First-principles data

[r2SCAN] RbLi₂BN₂ [I4/mmm, #139]: mean atomic volume = 12.5 Å^3/atom
[r2SCAN+U] clinopyroxene MnGeO₃: mean atomic volume = 11.9 Å^3/atom; vs experimental value: MnGeO3 (Pbca): volume 12.07 Å³/atom (diffraction)
[r2SCAN] ScInS3 [I41/amd]: mean atomic volume = 23.4 Å^3/atom
[r2SCAN+rVV10] LiAg₂BrCl₂ [Cmc2₁, #36]: mean atomic volume = 23.7 Å^3/atom
[r2SCAN] Li₆Pd₅As [P2/m, #10]: mean atomic volume = 13.7 Å^3/atom
[r2SCAN] Au2CuSn [R3m]: mean atomic volume = 18.9 Å^3/atom
[vdW-DF2] Ba₂V₂O₇ [C2/m, #12]: mean atomic volume = 19.5 Å^3/atom
[r2SCAN] Ga6NP5 [P3m1], -0.5% biaxial strain in the (0001) plane: mean atomic volume = 18.6 Å^3/atom
[r2SCAN+rVV10] InZr₂S₄ [P2/m, #10]: mean atomic volume = 25.1 Å^3/atom
[r2SCAN] Bi2FeO6 [P-1]: mean atomic volume = 15.1 Å^3/atom
[r2SCAN] NiCo₂Te₄ [Fd3̄m, #227]: mean atomic volume = 20.9 Å^3/atom
[LDA] SrMoF₆ [P312, #149]: mean atomic volume = 15.5 Å^3/atom
[r2SCAN+rVV10] KPtH₂Cl₈ [P1̄, #2]: mean atomic volume = 23.2 Å^3/atom
[HSE06] InGa₃P₂As₂ [Amm2, #38]: mean atomic volume = 23.0 Å^3/atom
[r2SCAN+U] CrNbO₄ [I4̄m2, #119]: mean atomic volume = 12.0 Å^3/atom
[PBEsol] K₃In₂Br₅ [I4/mmm, #139], -3.6% biaxial strain in the (100) plane: mean atomic volume = 33.4 Å^3/atom
[EAM (force field)] MgZrFe₄ [F4̄3m, #216]: mean atomic volume = 14.0 Å^3/atom
[r2SCAN+U] CsKUCl₆ [P3̄1c, #163]: mean atomic volume = 40.4 Å^3/atom
[r2SCAN] Nb₃W₂Mo₃ [Immm, #71], +2% biaxial strain in the (001) plane: mean atomic volume = 16.8 Å^3/atom
[r2SCAN+rVV10+SOC] C₄H₈N₂S₂ [C2/c, #15]: mean atomic volume = 9.2 Å^3/atom; vs experimental value: volume 9.57 Å³/atom (273 K, diffraction)
[HSEsol] hexagonal WC [P-6m2]: mean atomic volume = 10.1 Å^3/atom; vs experimental value: volume 10.38 Å³/atom (diffraction)
[r2SCAN] Ni₂Ge [P6₃/mmc, #194]: mean atomic volume = 11.5 Å^3/atom
[r2SCAN] TaPt₈Al₂ [C2/m, #12]: mean atomic volume = 15.1 Å^3/atom
[r2SCAN] Hf₂GaN [R3m, #160], at 7.5 GPa: mean atomic volume = 14.8 Å^3/atom
[r2SCAN] TaMo₃ [Immm, #71]: mean atomic volume = 16.2 Å^3/atom
[r2SCAN] Pt₆Zn₅In [Immm, #71]: mean atomic volume = 14.7 Å^3/atom
[HSE06] chalcopyrite-type CuPN₂: mean atomic volume = 9.6 Å^3/atom
[SevenNet-l3i5 (machine-learned potential)] BaSr4La4 [I4/mmm]: mean atomic volume = 45.8 Å^3/atom
[r2SCAN] VNbSiGe [Pmm2, #25]: mean atomic volume = 15.1 Å^3/atom
[r2SCAN+rVV10] BaAl₂O₄ [P6₃22, #182]: mean atomic volume = 14.7 Å^3/atom; vs experimental value: volume 14.88 Å³/atom (diffraction)
[r2SCAN] Mn₂Pd₃ [I4/mmm, #139]: mean atomic volume = 14.8 Å^3/atom
[r2SCAN] GaPaMoO₆ [P4₂nm, #102]: mean atomic volume = 12.1 Å^3/atom